Formula & Space group & System & measured & Method & Remark & Result \\
\hline
GdIrH$_2$ & P6$_3$/mmc, hexagonal & element: H & - & a learned potential, harmonic, at constant volume, on a structure that the potential relaxed and DFT didn't & - & constant-volume heat capacity C$_V$ at 298 K (MLIP, harmonic approximation) 55.6 J/(mol K) \\
Ba$_2$SmTaO$_6$ & R$\bar{3}$, rhombohedral & - & - & r²SCAN, harmonic & - & r2SCAN first phonon gap ω$_{top}$/ω$_{bottom}$ (no gap = 1) 1.18; r2SCAN ZPE 50.2 meV per atom; r2SCAN vibrational entropy at 298 K 276 J/(mol K) \\
TiSi$_3$C$_4$ & P3m1, trigonal & - & - & DFT (PBEsol) & - & entropy at 298.15 K 85.28 J/(mol K) \\
half-Heusler LiInSn & F$\bar{4}$3m, cubic & - & - & DFT (PBEsol) & - & min. optical phonon freq. at Γ (imag. as negative) 149.0 cm^-1; average linear CTE at 300 K 17.44 10⁻⁶/K; Grüneisen parameter at 300 K 1.289; C$_p$ at 300 K 72.84 J/(mol K); entropy at 298.15 K 115.98 J/(mol K) \\
La3Au3Sb4 & I-43d & - & - & a learned potential, quasi-harmonic to first order, at constant pressure, on a structure that the potential relaxed and DFT didn't & - & C$_p$ at 300 K (MLIP) 248 J/(mol K) \\
ZrPt$_5$GaAl & I4mm, tetragonal & - & - & r²SCAN, harmonic & - & r2SCAN first phonon gap ω$_{top}$/ω$_{bottom}$ (no gap = 1) 1.31; r2SCAN ZPE 27.0 meV per atom; r2SCAN vibrational entropy at 298 K 296.0 J/(mol K) \\
TiMo2 & I4/mmm & - & - & PET-OMAD-S (machine-learned potential) & - & min. optical phonon freq. at Γ (imag. as negative) 213.4 cm^-1; average linear CTE at 300 K 6.267 10⁻⁶/K; in-plane (⊥ c) coefficient of linear thermal expansion at 300 K 4.850 10⁻⁶/K; linear thermal expansivity along c at 300 K 9.102 10⁻⁶/K; Grüneisen parameter at 300 K 1.441; C$_p$ at 300 K 69.54 J/(mol K) \\
RbNaO & P4/nmm, tetragonal & - & - & r²SCAN, harmonic, at constant volume & - & molar heat capacity at constant volume at 298 K (harmonic, r²SCAN) 69.3 J/(mol K) \\
LaIr6CuGa9 & I4mm & - & - & a learned potential, quasi-harmonic to first order, at constant pressure, on a structure that the potential relaxed and DFT didn't & - & C$_p$ at 300 K (MLIP) 413 J/(mol K) \\
GaF$_3$ & R$\bar{3}$c, rhombohedral & - & standard entropy 96 J/(mol K) (298 K) & PET-OMAD-S (machine-learned potential) & - & entropy at 298.15 K 88.16 J/(mol K) \\
TiSiC$_2$ & P$\bar{4}$m2, tetragonal & - & - & PET-OMAD-S (machine-learned potential) & - & min. optical phonon freq. at Γ (imag. as negative) 250.8 cm^-1; average linear CTE at 300 K 1.977 10⁻⁶/K; Grüneisen parameter at 300 K 0.465; C$_p$ at 300 K 65.88 J/(mol K); entropy at 298.15 K 53.16 J/(mol K) \\
KZnAs & P6$_3$/mmc, hexagonal & - & - & PET-OMAD-S (machine-learned potential) & - & entropy at 298.15 K 123.42 J/(mol K) \\
orthorhombic CaHfO$_3$ & - & - & - & PBEsol, quasi-harmonic to first order, at constant pressure & - & C$_p$ at 300 K (PBEsol) 102.0 J/(mol K) \\
TaW$_2$ & Fmmm, orthorhombic & - & - & PET-OMAD-S (machine-learned potential) & - & min. optical phonon freq. at Γ (imag. as negative) 107.2 cm^-1; average linear CTE at 300 K 5.072 10⁻⁶/K; Grüneisen parameter at 300 K 1.578; C$_p$ at 300 K 72.12 J/(mol K); entropy at 298.15 K 104.37 J/(mol K) \\
ThSi & Pnma & - & - & PBEsol, quasi-harmonic to first order, at constant pressure & - & C$_p$ at 300 K (PBEsol) 48.2 J/(mol K) \\
GaAlSb$_2$ & I$\bar{4}$2d, tetragonal & - & - & DFT (PBEsol) & - & min. optical phonon freq. at Γ (imag. as negative) 54.71 cm^-1; average linear CTE at 300 K 4.647 10⁻⁶/K; Grüneisen parameter at 300 K 0.550; C$_p$ at 300 K 93.36 J/(mol K); entropy at 298.15 K 144.92 J/(mol K) \\
rock-salt RbH & Fm$\bar{3}$m, cubic & - & - & PET-OMAD-S (machine-learned potential) & doubtful & average linear CTE at 300 K 31.81 10⁻⁶/K; Grüneisen parameter at 300 K 1.069; C$_p$ at 300 K 39.94 J/(mol K); entropy at 298.15 K 65.00 J/(mol K) \\
NaCl-type ScAs & - & - & - & DFT (PBEsol) & - & average linear CTE at 300 K 10.37 10⁻⁶/K; Grüneisen parameter at 300 K 1.487; C$_p$ at 300 K 47.22 J/(mol K); entropy at 298.15 K 59.36 J/(mol K) \\
Ga2AlAs3 & I-4m2 & - & - & DFT (PBEsol) & - & min. optical phonon freq. at Γ (imag. as negative) 69.27 cm^-1; average linear CTE at 300 K 5.440 10⁻⁶/K; Grüneisen parameter at 300 K 0.686; C$_p$ at 300 K 137.64 J/(mol K); entropy at 298.15 K 187.92 J/(mol K) \\
rock-salt CsF & - & at 1 GPa & CsF (B1, Fm-3m) at ambient pressure: heat capacity 52 J/(mol K) (298.15 K); CsF (Fm-3m) at ambient pressure: linear thermal expansion coefficient 32 10⁻⁶/K (298 K), standard entropy 92.8 J/(mol K) (298.15 K, evaluated compilation); CsF (NaCl structure, Fm-3m) at ambient pressure: Grüneisen parameter 1.49 (298 K, thermal expansion data) & PET-OMAD-S (machine-learned potential) & - & average linear CTE at 300 K 28.88 10⁻⁶/K; Grüneisen parameter at 300 K 1.622; C$_p$ at 300 K 50.50 J/(mol K); entropy at 298.15 K 90.98 J/(mol K) \\
Ta3H8 & Pm-3m & element: H & - & PET-MAD, harmonic (on a structure that the potential relaxed and DFT didn't) & - & upper-to-lower edge frequency ratio of the lowest phonon band gap (machine-learning potential, 1 if no gap) 4.67; ZPE (MLIP) 182.2 meV per atom; vibrational entropy at 298 K from a machine-learning potential 119 J/(mol K); constant-volume heat capacity C$_V$ at 298 K (MLIP, harmonic approximation) 89 J/(mol K); hydrogen phonon band centre from a machine-learned interatomic potential 1295 cm^-1; rms displacement of H along one axis at 298 K from a machine-learned potential 0.126 Å \\
Ag & - & - & linear thermal expansion coefficient 19.7 10⁻⁶/K (fcc, 293 to 313 K), Grüneisen parameter 2.4 (300 K, nominal value), heat capacity 25.351 J/(mol K) (fcc, 298 K), standard entropy 42.55 J/(mol K) (native silver, 298 K) & DFT (PBEsol) & - & average linear CTE at 300 K 16.66 10⁻⁶/K; Grüneisen parameter at 300 K 2.442; C$_p$ at 300 K 25.31 J/(mol K); entropy at 298.15 K 41.21 J/(mol K) \\
RhTe$_2$ & C2/m, monoclinic & - & - & PET-OMAD, quasi-harmonic to first order, at constant pressure (on a structure that the potential relaxed and DFT didn't) & - & C$_p$ at 300 K (MLIP) 72.9 J/(mol K) \\
TbPd2P2 & I4/mmm & - & - & PBEsol, quasi-harmonic to first order, at constant pressure, with the electrons' part, if any & - & C$_p$ at 300 K (PBEsol) 120.0 J/(mol K) \\